First-principles data

Formula & Symmetry & Case & Theory & Remark & Result & experiment \\
\hline
ScCrF6 & Fm-3m & - & r2SCAN+U & - & Weiss constant θ -9.6 K & - \\
AgLi$_2$AsTe$_4$ & I-42m & at the lattice parameters of AgCu$_2$AsTe$_4$ & r2SCAN & - & calculated band gap 0.44 eV & - \\
SrPt$_2$Al$_2$ & I4/mmm & - & r2SCAN & - & electronic density of states N(E$_F$) with SO coupling 0.42 per eV per atom & - \\
Ni5Al2Ge & Cmmm & - & r2SCAN & - & net magnetic moment μ 0.00 μ_B/atom & - \\
monazite-type BiPO$_4$ & - & Mg-for-Bi substitution & r2SCAN with HSE06 band edges & further charges may be stable & acceptor level (0/−) above E$_v$ 1.02 eV; acceptor level (0/−) below E$_c$ 4.31 eV & - \\
HfCrGe & I4/mmm & - & r2SCAN & - & volume-normalised absorption cross-section of a small spherical particle in water over 400–700 nm 15 μm²/μm³; volume-normalised absorption cross-section of a small spherical particle in water over 700–1350 nm 4.8 μm²/μm³ & - \\
PtAg$_3$Zn$_4$ & P4/mmm & - & r2SCAN & - & formation energy per atom -0.17 eV/atom & - \\
NiSiP$_2$ & P-4m2 & biaxial ε$_∥$ = -0.5%, (001) plane & PBEsol+DMFT & - & calculated band gap 0.00 eV & - \\
rutile PdF$_2$(101) surface & P4$_2$/mnm & slab: large & the study of adsorption in HSE06+D4 (starting from r2SCAN's structures) & - & HSE06-D4 adsorption energy of H$_2$O -1.08 eV & - \\
4H-SnS$_2$ & - & sheared by +2.25% between the [1-100] and [11-20] axes & HSE06+D3 & - & calculated minimum direct energy gap 2.516 eV; E(ε) − E(0) 1.818 meV atom⁻¹; shear stress component 1.093 GPa & unstrained SnS2 (P-3m1): smallest direct gap = 2.88 eV (optical measurement) \\
Ca$_2$GdSbO$_6$ & Pc & - & r2SCAN shifted to the HSE06 gap & - & direct absorption edge (α = 1 μm⁻¹) 5.95 eV; calculated excess of the optical onset over the energy gap 0.24 eV; direct absorption edge (α = 10 μm⁻¹) 6.22 eV; 589 nm absorption coefficient due to k-conserving transitions 0.00 per μm; ideal solar cell efficiency for a 0.5 μm thick absorber with direct absorption only 0.0 % & - \\
Mg$_6$MnS$_8$(110) surface & Fm-3m & terminated by half a plane of S, with half a plane of Mg, half a plane of S and Mg$_2$MnS$_4$ beneath, from the bulk band edges & HSE06 & - & CBM depth below vacuum 4.85 eV & - \\
GdScO$_3$ & Pnma & -3% strain along the [001] axis, no transverse cell relaxation & rigid-ion Morse (force field) & - & lowest zone-center optical phonon frequency (negative if imaginary) 71.48 1/cm & - \\
C$_9$H$_{11}$MnN$_9$O$_2$ & C2/c & - & r2SCAN+rVV10 shifted to the HSE06 gap & - & static index of refraction (electronic only) 1.86; high-frequency dielectric constant 3.48; index of refraction at 589 nm 1.93; zero-frequency electronic birefringence Δn(0) 0.552; optical birefringence at 589 nm 0.621; V$_d$ 16 & - \\
KSb2Se4 & P-1 & (10-1) surface & r2SCAN & - & E$_{surf}$ 0.13 J/m2 & - \\
CuSnP$_2$ & I-42d & - & PET-MAD-S 1.6 (machine-learned potential) & - & lowest zone-center optical phonon frequency (negative if imaginary) 90.38 1/cm & - \\
CaRhIn$_6$ & P4/mmm & - & r2SCAN & metallic, and in good metals electrons carry most of the heat & ratio of bulk to shear moduli (K/G) 2.69; longitudinal sound velocity 3.60 km/s; transverse sound velocity 1.80 km/s; Debye velocity 2.01 km/s; T$_{Debye}$ 205 K; κ$_{min}$ 0.47 W/m-K & - \\
La$_3$Rh$_2$Ge$_3$ & Cmcm & - & r2SCAN & - & CIE 1976 lightness 75; a* value 0.00; b* coordinate in CIELAB colour space 1; CIELAB chroma C* 1 & - \\
Mo(110) [Im-3m]/CdSe(110) [F-43m] & - & - & r2SCAN+rVV10 & - & shortest nearest-neighbour distance across the interface 2.62 angstrom; interface dipole potential step ΔV 0.44 eV & - \\
LiTiCoGe(110) surface & F-43m & non-spin-polarized & PBEsol & - & E$_{surf}$ 1.99 J/m2 & - \\
Li$_6$Zr$_6$HCl$_{18}$ & P1 & - & r2SCAN and HSE06 & signs depend on the cell's orientation & piezoelectric coefficient e21 -0.04 C/m²; piezoelectric coefficient e22 0.07 C/m²; piezoelectric coefficient e23 -0.04 C/m²; piezoelectric coefficient e24 0.03 C/m²; piezoelectric coefficient e25 -0.05 C/m²; piezoelectric coefficient e26 0.13 C/m² & - \\
pilsenite (Bi4Te3) & R-3m & - & r2SCAN+D4 & - & bulk elastic modulus 27 GPa & - \\
Pr$_2$(HPO$_3$)$_3$·H$_2$O & P2$_1$/c & interstitial Pr & HSE06 & 4f levels left out & triple donor level (3+/2+) above E$_v$ 4.10 eV; triple donor level (3+/2+) below E$_c$ 3.32 eV; double donor level (2+/+) above E$_v$ 4.92 eV; double donor level (2+/+) below E$_c$ 2.51 eV; donor level (+/0) above E$_v$ 5.15 eV; donor level (+/0) below E$_c$ 2.27 eV & - \\
BaBiBS$_4$ & C2/m & - & r2SCAN & - & splitting of the top two valence bands 0.19 eV & - \\
K$_3$(CO$_3$)F & R-3c & interstitial H atom & r2SCAN with HSE06 band edges & - & transition level (+/−) above E$_v$ 3.27 eV; transition level (+/−) below E$_c$ 2.61 eV & - \\
Er$_6$CoTe$_2$(011) surface & Amm2 & - & r2SCAN & - & E$_{ad}$ (intact NH$_3$, r2SCAN) -0.87 eV & - \\
LiB12 & R-3m & - & r2SCAN & - & density 2.51 g/cc; E$_{compound}$ − E$_{competing}$ phases 148 meV atom⁻¹; cohesive energy per atom 5.79 eV/atom; DOS at E$_F$ 0.20 per eV per atom & - \\
Sr$_3$Ag$_2$Sn$_2$ & Pbcm & - & r2SCAN & - & Sr 4d PDOS at E$_F$ (states/eV/Sr atom) 0.049; Ag 4d PDOS at E$_F$ (states/eV/Ag atom) 0.006; Sn 5s PDOS at E$_F$ (states/eV/Sn atom) 0.002; Sn 5p PDOS at E$_F$ (states/eV/Sn atom) 0.047 & - \\
Zn2HfO4 & Pc & - & r2SCAN & - & net magnetic moment μ 0.00 μ_B/atom & - \\
Co$_3$CuAl$_4$Si$_2$ & P-3m1 & spin-orbit: if heavy & phonons alone in r2SCAN, at 300 K & - & electron-phonon resistivity ρ$_e$-ph at room temperature 11.26 μΩ cm; r2SCAN electron mean free path at room temperature, including any spin-orbit correction 19.1 nm & - \\
La$_2$Rh$_3$AuSn$_4$ & P-4m2 & - & HSE06 & - & calculated band gap 0.00 eV & - \\
Hf$_3$Zr$_3$NbN$_8$ & R-3m & - & r2SCAN & - & volume-normalised absorption cross-section of a small spherical particle in water over 400–700 nm 39 μm²/μm³; volume-normalised absorption cross-section of a small spherical particle in water over 700–1350 nm 4.0 μm²/μm³ & - \\